Calculated properties

## Na₃TaSe₄ (No. 217)
r²SCAN results
net magnetic moment: 0.0 μB per atom

## AuSn₂ (No. 225)
GGA-PBEsol results
density of states within about 0.2 eV of the Fermi level: 0.531 states/eV per atom
mean Fermi velocity: 9.644 10⁵ m/s
Drude plasma energy (mean over directions): 7.753 eV
resistivity times mean free path, ρλ (mean over directions): 8.697 10⁻¹⁶ Ω m²

## tetragonal PbTiO₃ (No. 99)
PET-MAD-S 1.6 (machine-learned potential) results
lowest optical phonon at the zone centre (negative if imaginary): 94.26 cm⁻¹

## α-GeTe (No. 160), ε_biax = -1% in the (0001) plane
PW91 results
volume: 28 Å³ per atom
observed: unstrained GeTe (Fm-3m): volume = 27.27 Å³/atom (diffraction)

## LiTaNi₂Sb₂ (No. 122)
HSE results
calculated least direct gap: 0.81 eV

## PbNbS₂ (No. 194)
r²SCAN results
resistivity at 300 K: 19 μΩ cm

## δ′-LiAl₃ (No. 221)
WC results
density of states within about 0.2 eV of the Fermi level: 0.322 states/eV per atom
mean Fermi velocity: 11.55 10⁵ m/s

## AgI (Fm-3m)
PBE+D3(BJ) results
formation energy: -0.4 eV per atom
observed: AgI (iodargyrite, P63mc): formation enthalpy = -61.8 kJ/mol, or -0.32 eV/atom (298 K)

## (110)-oriented AlSb surface, d_slab = 10.9 Å
HSE06@PBE results
calculated band gap: 1.2 eV
observed: bulk AlSb (sphalerite, F-43m): band gap = 1.6 eV (298 K)

## LaPt₂Tl (No. 194)
r²SCAN results
net magnetic moment: 0.0 μB per atom

## Ca8Ge (Fm-3m)
GGA-PBE results
density: 1.78 g/cm³
energy above competing phases: 89 meV/atom
cohesive energy: 2.23 eV/atom
states at Fermi level: 1.37 per eV per atom

## NiCr₂GeO₆ (No. 146)
r2SCAN+U results
formation energy: -2.0 eV per atom

## BaRh₂As₂ (No. 154)
r²SCAN results
density: 7.56 g/cm³
energy above competing phases: 53 meV/atom
cohesive energy: 4.62 eV/atom

## Co3FeO4 (P21)
r2SCAN+U results
formation energy: -1.3 eV per atom

## Sr₂AgFeO₅ (No. 46)
r2SCAN+U results
volume: 15 Å³ per atom

## Ca₂ZnSiI (No. 160)
r2SCAN+rVV10, from the optical spectrum results
plasma energy of the free electrons: 2.20 eV

## LiAg3O2 (Ibam)
r2SCAN+rVV10 results
volume: 14 Å³ per atom
observed: volume = 14.10 Å³/atom (diffraction)

## (112̄0)-oriented Cd₂PCl surface (No. 156), d_slab = 8.6 Å
GGA-PBE results
calculated band gap: 1.0 eV

## SrMg₂N₂ (No. 164), +1.6% biaxial (0001) strain at constant perpendicular cell length
GGA-PBE results
hole mass (harmonic mean over directions): 0.350 m_e
mean in-plane stress, positive in tension: 3.327 GPa

## KBr₂Cl (No. 123)
r2SCAN+rVV10 results
remark: without LO-TO splitting
highest zone-center phonon frequency: 266 cm⁻¹

## Ca₂Mn₂(CN₂)N₂ (No. 166)
r2SCAN+rVV10 results
density: 3.62 g/cm³
cohesive energy: 5.14 eV/atom

## CdIrSi₃ (No. 107)
GGA-PBEsol results
lowest optical phonon at the zone centre (negative if imaginary): 100.1 cm⁻¹

## Li₇Ba₂Pd (No. 160)
GGA-PBEsol results
volume: 26 Å³ per atom

## SrY₂BeO₅ (No. 140)
r²SCAN results
density: 5.57 g/cm³
energy above competing phases: 5 meV/atom
cohesive energy: 6.59 eV/atom